Mn<sub>5</sub>Ir (space group C2/m, monoclinic) | DFT-r2SCAN | 3d orbital population per Mn atom (occupied states) 5.6 | E<sub>F</sub>-referenced center of mass of the occupied Mn 3d partial DOS -3.39 eV | 5d orbital population per Ir atom (occupied states) 8.2 | E<sub>F</sub>-referenced center of mass of the occupied Ir 5d partial DOS -3.25 eV
Zn2NI (space group Pnma) | DFT-r2SCAN | average Bader charge of Zn 1.03 e | average Bader charge of N -1.46 e | average Bader charge of I -0.60 e
LaNi<sub>2</sub>PN (space group Cmcm, orthorhombic) | DFT-r2SCAN | mean Bader atomic volume of lanthanum 17.9 Å³ | mean Bader atomic volume of nickel 11.3 Å³ | mean Bader atomic volume of phosphorus 16.3 Å³ | mean Bader atomic volume of nitrogen 11.9 Å³
KRbNaBiF<sub>6</sub> (space group F-43m, cubic), on the lattice of KRbNaInF6 | PBEsol+D3(BJ)-ATM | min. optical phonon freq. at Γ (imag. as negative) -118.5 cm-1
cubic Fe(110)/monoclinic XeF<sub>4</sub>(10-2) junction | r²SCAN+rVV10 | closest atomic contact across the interface 1.93 angstrom | dipole-induced potential shift at the interface -3.34 eV
TaRhIr<sub>2</sub> (space group P4/mmm, tetragonal) | DFT-r2SCAN | average Bader charge of Ta 1.74 e | average Bader charge of Rh -0.34 e | average Bader charge of Ir -0.70 e
Cs<sub>2</sub>ZrO<sub>3</sub> (space group Cmcm, orthorhombic) | DFT-r2SCAN | shear modulus G 20.0 GPa | Young's modulus 52.5 GPa | Poisson's ratio 0.31 | theoretical density 5.15 g/cc | incompressibility K 45.5 GPa | universal anisotropy 1.7; vs measured: density 5.2 g/cm³ (orthorhombic, theoretical (X-ray) density)
ScAuZn (space group P-62m, hexagonal) | DFT-r2SCAN | resistivity–mean free path product along the worst axis 27.1 ×10⁻¹⁶ Ω m²
MnP-type NiSi (space group Pnma, orthorhombic) | HSE06+D3 | unit cell dimension a 5.015 angstrom | lattice constant b 3.344 angstrom | lattice constant c 5.388 angstrom; vs measured: a = 5.182, b = 3.334, c = 5.619 Å (powder X-ray diffraction, on the paper's own axes)
YMoO<sub>3</sub> (space group Pnma, orthorhombic) | r²SCAN+U | B<sub>0</sub> 186 GPa
IrSi3 on amorphous ZrO2 | r²SCAN with HSE06 band edges (remark: a learned potential made the glass; doubtful) | p-type Schottky barrier 4.084 eV
BaAc<sub>2</sub>TiN<sub>4</sub> (space group Cmcm, orthorhombic) | DFT-r2SCAN | average Bader charge of Ba 1.41 e | average Bader charge of Ac 1.96 e | average Bader charge of Ti 1.87 e | average Bader charge of N -1.80 e
rutile GeO<sub>2</sub> (space group P4<sub>2</sub>/mnm, tetragonal) | PBEsol, with the gap widened to HSE06's | ion-clamped dielectric constant (E<sub>g</sub> increased to the HSE06 value) 3.9 | static permittivity ε<sub>s</sub> (HSE06-corrected band gap) 14.2
CrHBr4 (space group C2/c) | r²SCAN+U+rVV10 | hole effective mass at 16° from [101] 2.7 m_e | hole effective mass at 12° from [10−1] 3.8 m_e | hole effective mass along the b axis 22 m_e
ScZrCoRh (space group F-43m) | DFT-r2SCAN | mean Bader atomic volume of scandium 10.3 Å³ | mean Bader atomic volume of zirconium 14.1 Å³ | mean Bader atomic volume of cobalt 18.3 Å³ | mean Bader atomic volume of rhodium 24.3 Å³
CuMgAuO<sub>4</sub> (space group Imma, orthorhombic) | DFT-r2SCAN | ω<sub>LO</sub>,max 753 cm-1
NiSb<sub>2</sub>O<sub>4</sub> (space group P4<sub>2</sub>/mbc, tetragonal) | DFT-HSE06 | maximum on-site magnetic moment 1.72 Bohr magnetons | μ<sub>0M</sub> 0.00 T | energetic preference for ferromagnetism over the lowest-lying alternative ordering -5 meV per magnetic atom
double perovskite Pr<sub>2</sub>CoTiO<sub>6</sub> | r²SCAN+U | average spin moment m<sub>s</sub> per Co site including the moments it induces 3 Bohr magnetons
La<sub>3</sub>GaO<sub>6</sub> (space group Cmc2<sub>1</sub>, orthorhombic), antisite gallium on the lanthanum sublattice (Ga<sub>La</sub>), site 8b at 0.19 0.39 0.04 | r²SCAN with HSE06 band edges (remark: further charges may be stable) | emission linewidth at room temperature for hole capture by the -2 charge state 0.69 eV
NiCu<sub>2</sub>Al<sub>2</sub> (space group C2/c, monoclinic) | DFT-r2SCAN | 3d orbital population per Ni atom (occupied states) 9.0 | E<sub>F</sub>-referenced center of mass of the occupied Ni 3d partial DOS -2.12 eV | 3d orbital population per Cu atom (occupied states) 9.7 | E<sub>F</sub>-referenced center of mass of the occupied Cu 3d partial DOS -3.80 eV | 3p orbital population per Al atom (occupied states) 2.6 | E<sub>F</sub>-referenced center of mass of the occupied Al 3p partial DOS -4.38 eV
AgBF<sub>4</sub> (space group Cmcm, orthorhombic) | DFT-r2SCAN (remark: has imaginary modes; without LO-TO splitting) | highest Γ-point phonon frequency 1069 cm-1
Ce<sub>4</sub>B<sub>2</sub>N<sub>5</sub> (space group C2/m, monoclinic) | DFT-r2SCAN | 5d orbital population per Ce atom (occupied states) 1.6 | E<sub>F</sub>-referenced center of mass of the occupied Ce 5d partial DOS -3.54 eV | 4f orbital population per Ce atom (occupied states) 1.1 | E<sub>F</sub>-referenced center of mass of the occupied Ce 4f partial DOS -0.86 eV | 2p orbital population per B atom (occupied states) 1.6 | E<sub>F</sub>-referenced center of mass of the occupied B 2p partial DOS -4.90 eV
C<sub>14</sub>H<sub>14</sub>CdO<sub>8</sub> (space group P-1, triclinic) | r²SCAN+rVV10 | effective mass of electrons 7.00 m_e
Sr7ZnMn16F48 (space group P-31m) | DFT-HSE06 | theoretical density 3.80 g/cc | E<sub>compound</sub> − E<sub>competing</sub> phases 35 meV per atom
Hf2ZrN (space group Cmmm), (100) surface, 9.6 Å film | DFT-PBEsol | work function 4.06 eV
TlEr2Cu3S5 (space group Cmcm) | r²SCAN shifted to the HSE06 gap | refractive index n<sub>a</sub> at 589 nm 2.91 | n (E ∥ b, λ = 589 nm) 2.96 | real part of the refractive index for E ∥ c at 589 nm 3.08
C<sub>10</sub>H<sub>9</sub>BrO<sub>3</sub> (space group P2<sub>1</sub>, monoclinic) | r²SCAN+rVV10 | effective mass of electrons 2.00 m_e
SnSi5 (space group P21/m) | DFT-r2SCAN | theoretical density 3.26 g/cc | E<sub>compound</sub> − E<sub>competing</sub> phases 48 meV per atom | atomisation energy per atom 4.39 eV/atom | N(E<sub>F</sub>) 0.09 per eV per atom
C<sub>12</sub>H<sub>8</sub>O<sub>14</sub>Sr<sub>2</sub> (space group P-1, triclinic), electrons in the conduction band | r²SCAN + spin-orbit coupling (remark: The electrons are so heavy that they may hop rather than move in bands, which the calculation assumes) | Seebeck coefficient (1e+18 cm⁻³ doping, 900 K) -734 μV/K | Seebeck coefficient (1e+19 cm⁻³ doping, 900 K) -536 μV/K | Seebeck coefficient (1e+20 cm⁻³ doping, 900 K) -336 μV/K | Seebeck coefficient (1e+21 cm⁻³ doping, 900 K) -122 μV/K
Sc<sub>4</sub>SeS<sub>3</sub> (space group Cmmm, orthorhombic), (010) facet, Sc<sub>2</sub>SeS-terminated, with Sc beneath | DFT-r2SCAN | work function 2.93 eV
K2ZnCl2Br2 (space group I4/mmm) | DFT-PBEsol (remark: doubtful) | harmonic average of the effective mass of holes over crystal directions 1.654 m_e
SrCa(CO3)2 (space group Pmc21), Ca on Sr's site, in the growth that favours it most | r²SCAN with HSE06 band edges (remark: further charges may be stable) | defect formation energy E^f for a mid-gap Fermi level 0.15 eV